Computed values

Within DFT (r2SCAN), Ag$_2$PtLa$_5$ (Pbam) is found to have an E$_{form}$ of -0.4 eV per atom. Within DFT (r2SCAN), Ga$_6$Co$_6$Y (Immm) is found to have an E$_{form}$ of -0.3 eV per atom. Within hybrid DFT (HSE06), alpha-lithium nitridoborate is found to have an E$_{form}$ of -0.9 eV per atom. In experiments on it, the formation enthalpy is -0.923 eV per atom. YB$_2$C$_2$ (I4/mcm) was studied in LAK, where its E$_{form}$ equals -0.5 eV per atom. Ru$_2$HfBa$_3$O$_9$ (P6$_3$/mmc) was studied in DFT (r2SCAN), where its E$_{form}$ equals -2.6 eV per atom. Gd9Bi5O5 (P4/n) was studied in DFT (r2SCAN), where its E$_{form}$ equals -2.2 eV per atom. Within RPA@PBEsol, Ni$_2$NbMg (P4/mmm) (remark: doubtful: it includes the strain energy of another functional's geometry) is found to have an E$_{form}$ of -0.1 eV per atom. Ge$_2$Si (I4/mmm) (initially I4/mmm) was studied in hybrid DFT (HSE06) (remark: doubtful: it includes the strain energy of another functional's geometry), where its E$_{form}$ equals 0.5 eV per atom. UAg2Si2 (I4/mmm) was studied in DFT-LDA (remark: doubtful: it includes the strain energy of another functional's geometry), where its E$_{form}$ equals 0.0 eV per atom. Within DFT (r2SCAN), Mo2In2C (P63/mmc) is found to have an E$_{form}$ of 0.0 eV per atom. Within DFT (r2SCAN), AgSr$_3$Si$_2$ (Pnma) is found to have an E$_{form}$ of -0.4 eV per atom. Within r²SCAN+rVV10, SmScO3 (Pnma) is found to have an E$_{form}$ of -3.9 eV per atom. FeZnLuO$_4$ (P2$_1$/m) was studied in hybrid DFT (HSE06), where its E$_{form}$ equals -2.4 eV per atom. In3BAsSb3 (Pm) was studied in DFT (r2SCAN), where its E$_{form}$ equals 0.1 eV per atom. Within DFT (r2SCAN), Pb$_2$ScSbO$_6$ (lead scandium antimonate) (C2/c) is found to have an E$_{form}$ of -2.1 eV per atom. Within r²SCAN+D4, rock salt lanthanum nitride is found to have an E$_{form}$ of -1.6 eV per atom. Measurements on it find a formation enthalpy of -301.5 kJ/mol, or -1.562 eV/atom (298 K). In2GaAl3Sb6 (P3m1) was studied in DFT (r2SCAN), where its E$_{form}$ equals -0.2 eV per atom. WNb$_5$Ta$_6$ (Immm) was studied in DFT (r2SCAN), where its E$_{form}$ equals 0.0 eV per atom. Within r²SCAN+rVV10, C$_{14}$H$_9$ClN$_2$O$_2$S (P$\bar{1}$) is found to have an E$_{form}$ of 0.0 eV per atom. CaO (P63/mmc) was studied in RPA@r²SCAN, where its E$_{form}$ equals -3.1 eV per atom. In experiments on CaO (cubic, Fm-3m), the formation enthalpy is -635.1 kJ/mol (298 K). Within MACE-MPA-0 (machine-learned potential), TaNb2Si6 (C222) is found to have an E$_{form}$ of -0.5 eV per atom. Within DFT (PBEsol), AgRuScY (P4mm) is found to have an E$_{form}$ of -0.4 eV per atom. GaIr$_2$Ge (P2$_1$/c) (superlattice period 2 + 2) was studied in PET-OMat-S (machine-learned potential), where its E$_{form}$ equals -0.3 eV per atom. Within DFT (r2SCAN), Zr4Ag3In (P4/mmm) is found to have an E$_{form}$ of -0.1 eV per atom. W$_2$BiAuO$_8$ (I$\bar{4}$) was studied in DFT (PBEsol), where its E$_{form}$ equals -1.6 eV per atom. Ga$_5$Rh$_4$Nb (P4/mmm) was studied in DFT (r2SCAN), where its E$_{form}$ equals -0.6 eV per atom. Within DFT (r2SCAN), Tc$_2$Ba$_3$LiO$_9$ (P$\bar{3}$m1) is found to have an E$_{form}$ of -2.4 eV per atom. Within DFT (PBEsol), RhMoZrHf (P4mm) is found to have an E$_{form}$ of -0.5 eV per atom. Within MACE-MPA-0 (machine-learned potential), Li4SO3H4 (Pm) is found to have an E$_{form}$ of -1.4 eV per atom. Within DFT (r2SCAN), In$_2$Pd$_8$La (C2/m) is found to have an E$_{form}$ of -0.6 eV per atom. GeV$_2$O$_6$ (P$\bar{1}$) was studied in r²SCAN+U, where its E$_{form}$ equals -2.2 eV per atom. Within DFT (r2SCAN), TiHfB$_4$ (P6/mmm) is found to have an E$_{form}$ of -1.1 eV per atom.